Computed values

Crystal  Symmetry  System  Functional  Remark  V/N [Å^3/atom]  experiment
BaPd2Ga5  Immm  -  r²SCAN  -  20  -
Hf2VS5Te  P3m1  -  rVV10  -  22  -
HgHfN2  P3m1  -  SCAN+rVV10  -  14  -
CrCu5As  P4/mmm  -  PET-OMat-S (machine-learned potential)  not the ground state; doubtful: it relaxed to a cell whose proportions differ from the given one's by over 8%  14  -
LiCa2InAs2Te  C2/m  -  r2SCAN+rVV10  -  25  -
ZrScRh10  C2/m  under uniaxial strain of -2.25% in the [100] direction  HISS  -  14  -
2H-WSe2  -  -  r2SCAN+rVV10  -  21  volume 20.15 Å³/atom (diffraction)
In4BiAs3  P-43m  -  r2SCAN+rVV10  -  30  -